DFT results

triclinic Ge3STe2 in P1 / DFT-HSE06 / calculated widest DOS gap near the Fermi level E_F 0.698 eV / calculated energy of the lowest unoccupied state relative to the highest occupied state 0.698 eV
Pt12Ga3Si in P4/mmm / DFT-r2SCAN / (V_xx − V_yy)/V_zz at the Si site 0.00
orthorhombic iodine oxytrifluoride in P212121, (001)-oriented surface, top layer F, then F and I / r2SCAN+rVV10 / azimuthally averaged tensile surface stress 0.2 N/m
monoclinic Gd3ONSe2 in C2/m, at a temperature of 300 K / DFT-r2SCAN / cutoff frequency for 50% of the phonon heat transport 49 cm^-1 / cutoff frequency for 90% of the phonon heat transport 130 cm^-1
1T-CrTe2 in P-3m1 / r2SCAN+rVV10 / formation energy per atom -0.4 eV per atom
NpBi in Fm-3m / DFT-r2SCAN (remark: doubtful: the cell is unstable against strain in DFT) / elastic stiffness coefficient c11 64.93 GPa / elastic stiffness coefficient c12 -5.17 GPa / elastic stiffness coefficient c44 -40.72 GPa
cubic Cu3SbS4 in P-43m / SevenNet-l3i5 (machine-learned potential) (remark: without LO-TO splitting) / ω_max(Γ) 291 cm^-1; vs experiment: Cu3SbS4 (I-42m): highest zone-centre phonon = 344 cm⁻¹ (film, Raman)
Rb2InHCl6 in Cm / r2SCAN + SOC / magnitude of the valence-band spin splitting 0.00 meV / conduction band spin-splitting energy 0.00 meV
SrCe2ZnN4 in Cmcm / DFT-r2SCAN / energy separation ΔE to the next valence band 0.00 eV
triclinic BaCr2(P2O7)2 in P-1 / r2SCAN+U / net magnetization 0.0 Bohr magnetons per atom
tetragonal Ca2Pd5Cu2In in P4/mbm, single tungsten impurity atom / DFT-r2SCAN (remark: it replaces In) / solution energy at the solubility limit 2.80 eV / misfit volume ΔV -4.2 Å³ per solute atom
tetragonal Sc6AlSn in P4/mmm / DFT-PBEsol / density of states within about 0.2 eV of the Fermi energy 1.665 states/eV per atom / G_H 39.38 GPa / Young's modulus (Voigt–Reuss–Hill average) 99.18 GPa / elastic stiffness coefficient c11 106.0 GPa / elastic stiffness coefficient c12 50.24 GPa / elastic stiffness coefficient c13 50.40 GPa
rhombohedral Mg5VO6 in R-3m / DFT-r2SCAN / density 3.95 g/cm^3 / E_hull (compound itself excluded from the hull) 49 meV atom⁻¹ / cohesion energy 5.33 eV per atom
tetragonal WRu5Si4 in P4/mmm / DFT-r2SCAN / unscreened Drude ħω_p 5.41 eV / smallest principal Drude plasma energy ħω_p 3.69 eV / opaque-surface solar absorptance α_sol 46 % / visible transmittance T_vis at a film thickness of 10 nm 23 % / spectral width of the hyperbolic regime 0.03 eV / avg. Im ε_inter for λ from 800 to 2500 nm 16
rhombohedral Ba3Ru2O9 in R-3c, at a temperature of 600 K / DFT-r2SCAN / cutoff frequency for 50% of the phonon heat transport 41 cm^-1 / cutoff frequency for 90% of the phonon heat transport 146 cm^-1
monoclinic NiPtO3 in C2/m / r2SCAN+U / mean atomic volume 11 A^3/atom
monoclinic Sr2CePtO6 in C2/m / DFT-r2SCAN / mean atomic volume 14 A^3/atom
monoclinic C14H6CaCuN2O8 in P21/c / r2SCAN+rVV10 / local magnetic moment on Cu 0.66 μ_B / local magnetic moment on N 0.05 μ_B
gamma′-trinickel aluminide / optB88-vdW / bulk modulus B_0 184 GPa; vs experiment: bulk modulus = 179 GPa (from single-crystal elastic moduli)
tetragonal HfZrCu in P4/mmm / DFT-r2SCAN / calculated band gap including spin-orbit coupling 0.00 eV
La2Pd6BAs in R-3m / DFT-r2SCAN / C11 182 GPa / C12 92.4 GPa / C13 101 GPa / C33 155 GPa / C44 44.0 GPa / C14 -13.8 GPa
orthorhombic Ag2PbSe3 in Cmc21 / EV93 / density of states within about 0.4 eV of the Fermi energy 0.443 states/eV per atom
orthorhombic Sr3CaO4 in Cmmm, Li-on-Ca substitution (Li_Ca), under the most favorable growth conditions for the defect / r2SCAN with HSE06 band edges / formation energy at the VBM for charge state +2 1.34 eV / formation energy at the VBM for charge state 0 1.70 eV / formation energy at the VBM for charge state -1 2.62 eV
tetragonal AgAu5Ga2 in I4/mmm / DFT-PBEsol / formation energy per atom -0.1 eV per atom